Computed values

hybrid DFT (HSE06) gives KNa₂PO₃S in Cm ((001)-plane biaxial strain: -1.5%) a theoretical smallest direct gap of 5.783 eV.
r2SCAN shifted to the HSE06 gap gives K₃Sm₂ErO₆ in C2/m (remark: 4f levels left out) an onset of direct absorption at 1 per μm of 5.51 eV, a theoretical onset above band gap of 0.14 eV, an onset of direct absorption at 10 per μm of 5.69 eV, a direct absorption at 589 nm of 0.00 per μm and an efficiency of an ideal solar cell 0.5 μm thick by direct absorption of 0.0 %.
DFT (r2SCAN) predicts that Mn₂IrSi in F4̄3m has an interband ε2 (0.5 eV) of 41, an interband ε2 (0.75 eV) of 32, an interband ε2 (1 eV) of 33, an interband ε2 (1.25 eV) of 20, an interband ε2 (1.5 eV) of 23 and an interband ε2 (2 eV) of 18.
DFT (r2SCAN) gives Zr₂NiSn in P2₁/m an interband ε2 (0.5 eV) of 74, an interband ε2 (0.75 eV) of 38, an interband ε2 (1 eV) of 25, an interband ε2 (1.25 eV) of 19, an interband ε2 (1.5 eV) of 18 and an interband ε2 (2 eV) of 13.
DFT (r2SCAN) gives K(HF)(H₂PO₄) in P2₁/c a volume of 11.8 Å³/atom. When it is measured, the volume is 11.91 Å³/atom (250 K, diffraction).
r2SCAN+U+rVV10 predicts that C2H10MoN2O10S2 in C2/c has a shear modulus of 16.8 GPa, a Young's modulus of 42.4 GPa, a Poisson ratio of 0.26, a density of 2.61 g/cm³, a hydrostatic bulk modulus of 28.1 GPa and a universal anisotropy index of 1.9.
DFT (r2SCAN) gives La3Pd2Al9 in Immm an elastic constant (C11) of 167 GPa, an elastic constant (C12) of 55.9 GPa, an elastic constant (C13) of 47.4 GPa, an elastic constant (C22) of 92.8 GPa, an elastic constant (C23) of 58.4 GPa and an elastic constant (C33) of 157 GPa.
DFT (PBEsol) gives a carbon atom occupying a nitrogen lattice site (CN) (site 5 of 7) in In₂Ga₆N₇Sb in Pm (1 in every 14 substituted) a lattice constant a of 5.322 Å, a lattice constant b of 3.227 Å, a lattice constant c of 13.53 Å, a mean distance from the doped site to its 4 nearest neighbours of 2.007 Å and a change in volume per atom of 1.794 %.
PET-OMAD-S+D3(BJ) (machine-learned potential) gives zinc-blende InSb a volume of 33.3 Å³/atom. Experimentally, InSb (F-43m) has a volume of 33.98 Å³/atom (diffraction).
DFT (PBEsol) gives Ti₂Pd₂Au₂InAl in P4̄m2 a lowest optical phonon at the zone centre (negative if imaginary) of 36.59 cm⁻¹.
DFT (r2SCAN) predicts that Co2Si3P in P-4m2 has an interband ε2 (3 eV) of 8.2 and an interband ε2 (5 eV) of 11.
DFT (r2SCAN) predicts that GaVO₄ in C2/m has a hole mass (along b) of 1.1 m_e, a hole mass (at 5° from a) of 6.8 m_e and a hole mass (at 5° from the normal to the ab plane) of 14 m_e.